Simulation summary

crystal & space group & case & theory & remark & result & measured \\
\hline
CuZr2 & #12 & pressurized to 2.5 GPa & DFT-r2SCAN & - & a-axis lattice constant 10.53 Å; length of lattice vector b 3.234 Å; c-axis length 8.099 Å; density ρ 7.146 g/cm^3; average nearest-neighbor distance ⟨dNN⟩ 2.638 Å; min. Zr–1NN distance 2.673 Å & - \\
LiBi3O4Br2 & #38 & - & DFT-r2SCAN & - & computed band gap 2.84 eV & - \\
ScPtAg & #129 & - & DFT-HSE06 & doubtful: it includes the strain energy of another functional's geometry & E_form -0.82 eV atom⁻¹ & - \\
Ni(NH3)2Br2 & #12 & - & r²SCAN+U+rVV10 & - & magnetic moment per atom 0.00 Bohr magnetons per atom & - \\
GdYb(PO4)2 & #119 & - & DFT-r2SCAN & - & energy above hull (E_hull) 4 meV atom⁻¹; E_coh 6.12 eV atom⁻¹; density ρ 5.98 g/cm^3; heat of formation with spin-orbit effects included -3.168 eV atom⁻¹ & - \\
C6H16Br6N4O4Re & #2 & - & r²SCAN+rVV10 & - & Pugh's ductility index (B/G) 2.31; longitudinal wave velocity 2.97 km s⁻¹; speed of sound (transverse waves) 1.55 km s⁻¹; average elastic wave velocity vm 1.74 km s⁻¹; Debye temperature 223 K; minimum phonon thermal conductivity 0.62 W m-1 K-1 & - \\
Fe3Co & #65 & - & DFT-r2SCAN & - & Fe 3d electron count per atom (filled states) 6.8; mean energy of the filled iron 3d states measured from the Fermi level -2.47 eV; Co 3d electron count per atom (filled states) 7.7; mean energy of the filled cobalt 3d states measured from the Fermi level -2.99 eV & - \\
Hg5SeS4 & P3m1 & - & r²SCAN+rVV10 & may be too low, without LO-TO splitting & maximum phonon frequency 285 cm-1 & - \\
C14H15NO & #7 & - & r²SCAN+rVV10 & - & energy above hull (E_hull) 130 meV atom⁻¹; E_coh 4.98 eV atom⁻¹; density ρ 1.33 g/cm^3 & - \\
Hf2AlSn & P21/m & - & DFT-r2SCAN & - & elastic stiffness C46 29.0 GPa & - \\
LiThSnP3 & #164 & - & DFT-HSE06 & - & computed min. direct gap 0.89 eV; computed band-gap energy (incl. SOC) 0.83 eV & - \\
Ba4PdAu3 & #25 & - & DFT-r2SCAN & - & distance between the nearest palladium and gold atoms 3.00 Å; distance between nearest gold atoms 3.09 Å; distance between the nearest barium and palladium atoms 3.33 Å; distance between the nearest barium and gold atoms 3.38 Å & - \\
RbHI2 & #140 & - & DFT-r2SCAN & - & bulk elastic modulus 10 GPa & - \\
β-gallia & - & F interstitial & r²SCAN with HSE06 band edges & - & unpaired-spin count for q = +3 0.00; unpaired-spin count for q = +2 1; unpaired-spin count for q = +1 0.00; unpaired-spin count for q = -1 0.00 & - \\
TiNi2Zn3 & #227 & - & DFT-r2SCAN & - & elastic stiffness C11 186 GPa; elastic stiffness C12 98.8 GPa; elastic stiffness C44 48.9 GPa & - \\
Cs2NaMnH6 & #164 & - & MACE-MPA-0 (machine-learned potential) & - & volume per atom 18.8 A^3/atom & - \\
double perovskite Ba2InSbO6 & - & p-type conduction & HSE06 with spin–orbit coupling & - & maximum power factor divided by relaxation time at room temperature 30 ×10¹⁰ W/(m K² s); maximum power factor divided by relaxation time at 600 K 51 ×10¹⁰ W/(m K² s); maximum power factor divided by relaxation time at 900 K 61 ×10¹⁰ W/(m K² s) & - \\
SrBi2Ta2O9 (SBT) & #36 & - & DFT-HSE06 & - & computed Eg (1L) 3.85 eV & - \\
2H-CuAlO2 & P63/mmc & +2.4% uniaxial strain along [11-20], other dimensions held & DFT-PBEsol & - & effective mass of electrons 0.66 m0 & - \\
MgAl2Te2Se2 & #5 & - & r²SCAN and r²SCAN+rVV10 & signs depend on the cell's orientation & r12^el -2.17 pm/V; r43^el 1.91 pm/V; r61^el -2.15 pm/V; r32^el 1.93 pm/V; r22^el -0.31 pm/V; r52^el -0.37 pm/V & - \\
wurtzite indium(III) arsenide & #186 & uniaxially strained by +1% along [11-20] & DFT-HSE06 & - & computed lowest direct bandgap 0.389 eV; energy relative to the unstrained structure 0.704 meV atom⁻¹; uniaxial stress σ (positive in tension) 0.794 GPa & InAs (wurtzite, P63mc): band gap 0.48 eV (nanostructure, 10 K, polarized photocurrent spectroscopy) \\
RbBa(CO3)2 & #15 & - & DFT-HSE06 & - & computed bandgap Eg for a single spin orientation 7.07 eV & - \\
AgCuGa2O4 & #187 & substitutional Mg on the Ga site, growth conditions giving the lowest defect formation energy & r²SCAN with HSE06 band edges & further charges may be stable & defect formation energy of the -1 charge state for EF at the valence band edge 1.09 eV & - \\
stannite-type copper zinc silicon selenide & - & - & DFT-r2SCAN & - & mean phonon frequency ⟨ω⟩ for Cu atoms 123 cm-1; mean phonon frequency ⟨ω⟩ for Zn atoms 136 cm-1; mean phonon frequency ⟨ω⟩ for Si atoms 345 cm-1; mean phonon frequency ⟨ω⟩ for Se atoms 164 cm-1 & - \\